* Zn2ScY3 in Pmc21: r²SCAN C_abs/V of a small sphere in water (400–700 nm) 18 μm²/μm³, C_abs/V of a small sphere in water (700–1350 nm) 5.1 μm²/μm³
* Ge5Si9C2 in Pm, neutral antisite Si on the Ge sublattice (next to 2 Ge and 2 Si), periodic cell with 32 atoms: r²SCAN avg. 1NN radial relaxation around the defect (+ outward, − inward) -0.030 angstrom, greatest distance moved by any host atom 0.043 angstrom
* Ga2InP2Sb in Cm: HSE06 calculated E_g 0.74 eV
* Ta2La2BaN6 in I4/mmm: r²SCAN average on-site IFC (Ba) 100 N/m, average on-site IFC (La) 157 N/m, average on-site IFC (Ta) 453 N/m, average on-site IFC (N) 193 N/m
* AlPtLi2 in F-43m: rev-vdW-DF2 V/N 13.7 A^3/atom [experiment: volume = 13.47 Å³/atom (diffraction)]
* Sc6Si2SbSe3 in C2/m: r²SCAN stiffness coefficient c46 -9.0 GPa
* B19 CdMg, (001)-oriented surface, terminated by Cd over Mg: r²SCAN azimuthally averaged tensile surface stress 0.3 N/m
* quadruple perovskite Mn7LaO12 in C2/m: r2SCAN+U (remark: has imaginary modes) most imaginary phonon frequency -102 cm-1
* Ni2SrF6 in P-31m, (11-20)-oriented surface, terminated by 2 F over F: r2SCAN+U site-projected magnetic moment of the outermost Ni atoms 1.70 μB
* Nb4SiSb2 in I4/mcm: r²SCAN (remark: metallic, and in good metals electrons carry most of the heat) B/G 1.60, longitudinal speed of sound 5.49 km s⁻¹, transverse sound velocity 3.20 km s⁻¹, average sound velocity 3.55 km s⁻¹, Θ_D 395 K, amorphous limit of the lattice thermal conductivity 0.92 W/(m·K)
* terbium disulfide (TbS2) in P4/nmm: r²SCAN dip position in the reflection spectrum 450 nm, R_min at the reflectivity dip 13 %
* Bi3As in R3m: r2SCAN+rVV10 electric field gradient (EFG) V_zz at arsenic nuclei -5.11 ×10²¹ V/m², EFG asymmetry parameter η at the As site 0.00, modulus of the arsenic nuclear quadrupole coupling e²Qq/h 38.4 MHz, highest-frequency As NQR line 19.2 MHz
* SnCdPb2Te4 in R3m: GGA-PBEsol heat of formation -0.32 eV per atom
* K2PrInI6 in R3: r2SCAN+rVV10 V/N 46.8 A^3/atom
* Cu2TlICl2 in P21/m: r2SCAN+rVV10 mean Tl Bader volume 29.7 Å³, mean Cu Bader volume 13.0 Å³, mean I Bader volume 38.1 Å³, mean Cl Bader volume 26.5 Å³
* Bi2Ge3O9 in P63/m, under biaxial strain of -1.2% in the (11-20) plane: PET-OMAD-S+D3(BJ) (machine-learned potential) V/N 14.2 A^3/atom [experiment: unstrained Bi2Ge3O9 (P63/m): volume = 14.86 Å³/atom (diffraction)]
* MgCaP in I4/mmm, neutral Ca monovacancy, periodic cell with 30 atoms: r²SCAN avg. 1NN radial relaxation around the defect (+ outward, − inward) 0.007 angstrom, greatest distance moved by any host atom 0.132 angstrom
* Ti2KCsBr8 in P-1: r2SCAN+U+rVV10 net magnetization 0.17 μB/atom
* AgBr2 in C2/m: r2SCAN+rVV10 solar absorptance α_s (opaque) 62 %, VLT (10 nm film) 77 %, width of the energy range where the principal components of Re ε differ in sign 1.08 eV, absorptive part ε_2 of the interband dielectric function averaged from 800 to 2500 nm 3.3
* LiFrPo in P4/nmm: r2SCAN+rVV10 lattice vibrational free energy at 50 K 18 meV per atom, lattice vibrational free energy at 100 K 8 meV per atom, lattice vibrational free energy at 200 K -26 meV per atom, lattice vibrational free energy at 298 K -71 meV per atom, lattice vibrational free energy at 600 K -255 meV per atom, lattice vibrational free energy at 1000 K -558 meV per atom
* Pt2Li in Fd-3m: r²SCAN Fermi-level DOS projected onto Pt 5d orbitals (per eV per Pt atom) 0.44
* BaYbSi4N7 in P63mc, at 300 K: r²SCAN third-order force as a percentage of the second-order force for classical thermal displacements 12, percentage contribution of four-phonon processes to the scattering of heat-carrying phonons 2, coherence contribution to lattice thermal conductivity in percent 2
* InAu6Li2 in P42/mnm: r²SCAN bulk modulus B_0 108 GPa
* Ga2Ni6Ho3 in Im-3m: r²SCAN (remark: metallic, and in good metals electrons carry most of the heat) electronic part of the thermal conductivity at 300 K derived from the electrical resistivity via the W–F law 7.2 W/(m·K), B/G 1.93, longitudinal speed of sound 4.47 km s⁻¹, transverse sound velocity 2.48 km s⁻¹, average sound velocity 2.76 km s⁻¹, Θ_D 330 K, amorphous limit of the lattice thermal conductivity 0.85 W/(m·K)